Calculated properties

We ran PBEsol on TaNi5 (Cmmm) (-2.25% biaxial strain in the (001) plane, other dimensions held) (remark: without LO-TO splitting) and found that its highest optical phonon frequency at Γ is 307 1/cm.
When MgTiPtIr (No. 216) is calculated with SOGGA11 (remark: without LO-TO splitting), the highest optical phonon frequency at Γ is 323 1/cm.
We ran r2SCAN on Mg6HfS8 (Fm-3m) (remark: without LO-TO splitting) and found that its highest optical phonon frequency at Γ is 362 1/cm.
We ran r2SCAN on CsCl-type AuZn (remark: without LO-TO splitting) and found that its highest optical phonon frequency at Γ is 136 1/cm.
When Hf3NbMn4 (Pmmm) is calculated with MACE-MPA-0 (machine-learned potential) (remark: without LO-TO splitting), the highest optical phonon frequency at Γ is 213 1/cm.
We ran HSE06 on Mo2Si (No. 140) (remark: without LO-TO splitting) and found that its highest optical phonon frequency at Γ is 475 1/cm.
We ran r2SCAN on zinc-blende CdO (remark: without LO-TO splitting) and found that its highest optical phonon frequency at Γ is 340 1/cm. Experiment gives CdO (rocksalt, Fm-3m) a highest zone-centre phonon of 262 cm⁻¹ (infrared measurements).
When Sr2Zn2BiSbF2 (No. 99) (on the lattice of Ba2Zn2BiSbF2) is calculated with PBEsol (remark: without LO-TO splitting), the highest optical phonon frequency at Γ is 219 1/cm.
When WAlO4 (No. 12) (+1% biaxial strain in the (010) plane, other dimensions held) is calculated with PBEsol (remark: without LO-TO splitting), the highest optical phonon frequency at Γ is 846 1/cm.
We ran r2SCAN on Ba2TeO5 (No. 5) (remark: without LO-TO splitting) and found that its highest optical phonon frequency at Γ is 726 1/cm.
When TeSe2 (No. 92) is calculated with PBEsol (remark: without LO-TO splitting), the highest optical phonon frequency at Γ is 201 1/cm.
When AgZn2GaTe4 (No. 121) is calculated with LDA (remark: without LO-TO splitting), the highest optical phonon frequency at Γ is 220 1/cm.
When Fe3Ir2Pt4Ni3 (P2/m) is calculated with PET-OMat-S (machine-learned potential) (remark: without LO-TO splitting), the highest optical phonon frequency at Γ is 238 1/cm.
When C49 ZrSi2 (-1.5% uniaxial strain along [100]) is calculated with HSE06 (remark: without LO-TO splitting), the highest optical phonon frequency at Γ is 458 1/cm.
We ran PBEsol on SrTiBr6 (R-3m) (remark: without LO-TO splitting) and found that its highest optical phonon frequency at Γ is 270 1/cm.
We ran PET-OMat-S (machine-learned potential) on PdTe (Fm-3m) (+1.5% biaxial strain in the (001) plane, other dimensions held) (remark: without LO-TO splitting) and found that its highest optical phonon frequency at Γ is 128 1/cm.
We ran r2SCAN on Ba2YBiO6 (R-3) (remark: without LO-TO splitting) and found that its highest optical phonon frequency at Γ is 691 1/cm.
We ran PBEsol on UIr3B2 (No. 191) (+1.5% uniaxial strain along [0001], other dimensions held) (remark: without LO-TO splitting) and found that its highest optical phonon frequency at Γ is 643 1/cm.
When Lu2B (Fm-3m) is calculated with PBEsol+U (remark: without LO-TO splitting), the highest optical phonon frequency at Γ is 368 1/cm.
We ran PBEsol on Ag2Se (No. 63) (remark: without LO-TO splitting) and found that its highest optical phonon frequency at Γ is 153 1/cm.
When HfZrC (No. 156) is calculated with HSE06 (remark: without LO-TO splitting), the highest optical phonon frequency at Γ is 577 1/cm.
We ran r2SCANh on NaCaTiTaO6 (No. 7) (remark: without LO-TO splitting) and found that its highest optical phonon frequency at Γ is 896 1/cm.
We ran PBEsol on Ba2MgCd3Ge4 (C222) (+0.5% biaxial strain in the (001) plane) (remark: without LO-TO splitting) and found that its highest optical phonon frequency at Γ is 235 1/cm.
We ran r2SCAN on RbUO3Cl (P21/m) (+3% uniaxial strain along [100], other dimensions held) (remark: without LO-TO splitting) and found that its highest optical phonon frequency at Γ is 834 1/cm.